Calculated properties

When MgCdZnS3 in P3m1, trigonal is calculated with GGA-PBEsol, the C13 is 45.06 GPa, the C33 is 113.4 GPa, the C44 is 17.11 GPa, the Hill-averaged Poisson ratio is 0.355, the longitudinal sound velocity vl (polycrystalline) is 4.981 km s⁻¹ and the transverse sound velocity vt of the polycrystalline aggregate is 2.364 km s⁻¹.
We ran rev-vdW-DF2 on an isolated sheet of GeS in R3m, rhombohedral (3L) and found that its cleaving energy is 0.82 J/m².
When a sheet of Hf3ZrSe8 in C2/m (2 layers) is calculated with r2SCAN+D3(BJ), the cleaving energy is 0.36 J/m².
We ran PBE+D3(BJ) on an isolated sheet of GeSe2 in P-3m1, trigonal (layer count 1) and found that its cleaving energy is 0.39 J/m².
We ran GGA-PBEsol on ordered KLiTe0.75S0.25 in I4mm, tetragonal (remark: doubtful) and found that its orientationally averaged effective hole mass (harmonic average) is 0.698 mₑ.
When an isolated sheet of WSeS in C2/m, monoclinic (2L) is calculated with PBE+D3(BJ), the cleaving energy is 0.57 J/m².
When LaYAl2O6 in R32, rhombohedral ((10-10)-plane biaxial strain: -0.75%) is calculated with r²SCAN (remark: doubtful: the cells may differ in a second way, such as a distortion that only some of them made, so their differences needn't come from the stated change), the E(ε) − E(0) is 0.349 meV atom⁻¹ and the direction-averaged in-plane stress σip (positive for tension) is -4.290 GPa.
We ran PET-MAD-S 1.6+D3(BJ) (machine-learned potential) on an isolated sheet of H2ZnO2 in P-3m1, trigonal (2L) and found that its cleaving energy is 0.62 J/m².
We ran r²SCAN on EuIrSnGe in Cmc21 and found that its ΔHf is -0.64 eV/atom.
When VFe4AlSi2 in P4/mmm, tetragonal is calculated with r²SCAN, the calculated density is 6.95 g cm⁻³, the ΔE vs. competing phases is -36 meV atom⁻¹, the atomization energy per atom is 4.90 eV/atom and the density of states at the Fermi level is 0.02 per eV per atom.
We ran r²SCAN on NiWMoAl in F-43m and found that its lowest ω_opt(Γ) (< 0 if imaginary) is 181.3 cm-1.
We ran GW (G0W0 from PBE) on AlSb in F-43m (-1.5% uniaxial strain along [110]) and found that its calculated band-gap energy is 1.57 eV. In the lab, unstrained AlSb (F-43m) shows a band gap of 1.6 eV (300 K).
When Zr3MoAl2N2 in P3m1, trigonal (lattice parameters set to Ti3MoAl2N2 values) is calculated with GGA-PBEsol, the average DOS within approximately ±0.2 eV of the Fermi level is 0.339 states/eV per atom.
When BaSrNH in R-3m, rhombohedral is calculated with DD-r2SCANH with spin-orbit coupling, the lowest direct band-to-band transition energy minus band gap in DD-r2SCANH is 0.00 eV.
We ran r2SCAN+D4 on Bi2O2Se in Pnma, orthorhombic and found that its ΔHf is -1.01 eV/atom. As measured, Bi2O2Se (I4/mmm) has a formation enthalpy of -437.7 kJ/mol (298 K, temperature dependence of measured decomposition pressure).
We ran r²SCAN on δ′-NbN in P63/mmc (at 12 GPa) and found that its average DOS within approximately ±0.2 eV of the Fermi level is 0.167 states/eV per atom, its Fermi velocity averaged over the Fermi surface is 4.836 10⁵ m/s, its unscreened plasma energy averaged over polarisation directions is 3.248 eV, its in-plane Drude plasma frequency is 3.051 eV, its Drude plasma energy ħω_p along the c axis is 3.610 eV and its bulk resistivity × MFP, directional mean is 23.95 10⁻¹⁶ Ω m². Measurements on NbN (Fm-3m) find a plasma energy of 7.17 eV (film, 295 K, Drude-Lorentz fit to published optical spectra) and a plasma energy of 9.15 eV (film, Drude-Lorentz fit to a published dielectric function).
When PdPt2Cl6 in C2/m is calculated with HSE06 with spin-orbit coupling, the minimum direct gap minus fundamental gap from HSE06 with spin-orbit coupling is 0.30 eV and the decrease in the HSE06 bandgap on including SOC is 0.12 eV.
We ran GGA-PBEsol on cubic K3Bi in Fm-3m, cubic and found that its Hill shear modulus is 6.81 GPa, its Young's modulus (Voigt–Reuss–Hill average) is 17.40 GPa, its C11 is 15.94 GPa, its C12 is 11.54 GPa and its C44 is 13.84 GPa.
When RhCu in Pmmn, orthorhombic is calculated with GGA-PBEsol, the electron-phonon coupling strength λ is 0.406 and the conduction-electron mean free path at 300 K is 4.334 nm.
We ran GGA-PBEsol on delafossite LaCuO2 in R-3m, rhombohedral (pressure: 16 GPa) and found that its lowest ω_opt(Γ) (< 0 if imaginary) is 106.7 cm-1.
When NbMoN2 in P63/mmc, hexagonal is calculated with r²SCAN, the average DOS within approximately ±0.2 eV of the Fermi level is 0.274 states/eV per atom.
When GaAl2P2As in I-4m2, tetragonal is calculated with BLYP+D3, the me* is 0.19 mₑ.
We ran GGA-PBE on AuCu3-type ScGa3 (-2.25% biaxial (111) strain at constant perpendicular cell length) and found that its lowest ω_opt(Γ) (< 0 if imaginary) is 135.9 cm-1.
We ran HSE on the neutral rhenium vacancy in Cs2ReCl6 in Fm-3m, cubic (36-atom supercell) and found that its max. atomic spin moment ms is 1.311 Bohr magnetons.
When Mg2Ni6BH in P4/mmm, tetragonal is calculated with r²SCAN, the cell volume per atom is 10.4 Å³/atom.
When an isolated sheet of AuGaS2 in R3m, rhombohedral (4L) is calculated with revPBE+D3(BJ), the average DOS within approximately ±0.2 eV of the Fermi level is 0.233 states/eV per atom.
When InIrS3 in Pna21, orthorhombic is calculated with r²SCAN, the cell volume per atom is 18.3 Å³/atom.
When the neutral molybdenum vacancy (next to 6 Se) in a sheet of ordered MoSe1.75S0.25 (36-atom supercell) is calculated with HSE, the calculated maximum gap around the Fermi energy is 0.807 eV, the calculated energy gap between occupied and unoccupied states is 0.475 eV and the max. atomic spin moment ms is 0.264 Bohr magnetons.
We ran HSEsol on CdAlGeN3 in Cc, monoclinic and found that its net magnetic moment μ is 0.00 μB/atom.
When ordered AlP0.75As0.25 in P-4m2, tetragonal is calculated with GFN1-xTB (tight binding) (remark: without LO-TO splitting), the maximum zone-center phonon frequency (no LO-TO splitting) is 420 cm-1.
We ran r2SCAN+rVV10 on RbLiS in P4/nmm, tetragonal and found that its calculated density is 2.99 g cm⁻³, its ΔE vs. competing phases is -43 meV atom⁻¹ and its atomization energy per atom is 3.25 eV/atom.
When (POCl3)(Cl2) in P-1, triclinic is calculated with r2SCAN+D4, the calculated density is 2.02 g cm⁻³ and the ΔE vs. competing phases is 18 meV atom⁻¹.